formula & symmetry & system & observed & method & remark & result \\
\hline
RbTlIBr & P4/mmm, tetragonal & - & - & r2SCAN+rVV10 shifted to the HSE06 gap & - & index of refraction at 589 nm for light polarized perpendicular to the c-axis 1.98; index of refraction for c-polarized light (589 nm) 2.16 \\
rhombohedral Al$_4$C$_3$ & R$\bar{3}$m, rhombohedral & -4.5% uniaxial strain along [1-100] & - & PBEsol on HSE06 bands+SOC & - & directionally averaged electron mobility at 300 K 209.7 cm²/(V s); electron mobility μ$_e$ in the loading direction at T = 300 K 121.1 cm²/(V s); μ$_n$ (⊥ stress, avg., 300 K) 254.0 cm²/(V s); hole mobility at 300 K averaged over x, y and z 84.28 cm²/(V s); hole mobility parallel to the applied stress at 300 K 185.3 cm²/(V s); μ$_p$ (⊥ stress, avg., 300 K) 33.78 cm²/(V s) \\
LaAgOS & P4/nmm, tetragonal & $\mathrm{Vac_{Ag}}$ defect & - & r2SCAN with HSE06 band edges & The perfect crystal gains by a distortion that a defect or a carrier set off in another calculation, so it is probably unstable at 0 K, and these numbers are for the undistorted form & (−/0) charge transition level above the VBM 0.02 eV; (−/0) charge transition level below the CBM 2.35 eV \\
BaSrLaAlO$_5$ & Pbcm, orthorhombic & - & - & an estimate of Ce³⁺'s light (PBEsol ΔSCF and a learned potential's force constants) & - & estimated Ce³⁺ Stokes shift 0.27 eV; predicted full width at half maximum of each of the two Ce³⁺ emission sub-bands at 300 K 214 meV \\
C$_{12}$H$_9$ClN$_2$O$_4$ & P$\bar{1}$, triclinic & - & - & r2SCAN+rVV10 & - & K$_0$ 15 GPa \\
CuSeSrTe$_{2}$Y & Cmcm & hole-type charge carriers & - & HSE06+SOC & - & maximum power factor divided by relaxation time at 300 K with a Seebeck coefficient magnitude of at least 100 μV/K 4.8 ×10¹⁰ W/(m K² s) \\
ordered Sr$_{0.5}$Ca$_{0.5}$Zn$_5$ & Pmmm, orthorhombic & - & - & DFT-r2SCAN & - & closest Zn–Zn contact distance 2.58 angstrom; shortest Ca–Zn distance 3.06 angstrom; shortest Sr–Zn distance 3.15 angstrom \\
V$_6$MnAl & Pm$\bar{3}$, cubic & - & - & DFT-r2SCAN & - & computed VBM–CBM gap 0.00 eV \\
olivine Mn$_2$GeO$_4$ & - & - & - & r2SCAN+U & - & constant-volume specific heat (Cv, 298 K) 0.552 kJ/(kg K) \\
C$_2$H$_{18}$CdN$_2$O$_{12}$S$_2$ & P$\bar{1}$, triclinic & -0.8% biaxial strain in the (001) plane & unstrained C2H18CdN2O12S2 (P-1): volume = 9.09 Å³/atom (293 K, diffraction) & HSE06+D3 & - & atomic volume 8.7 Å³ per atom \\
ScZrCu$_{10}$ & Pmmm, orthorhombic & - & - & DFT-r2SCAN & - & atomic volume 13.6 Å³ per atom \\
sulvanite Cu3NbTe4 & P-43m & interstitial Nb, in the growth that favours it most & - & r2SCAN+rVV10 with HSE06 band edges & - & defect formation energy with E$_F$ halfway between the VBM and CBM 2.11 eV \\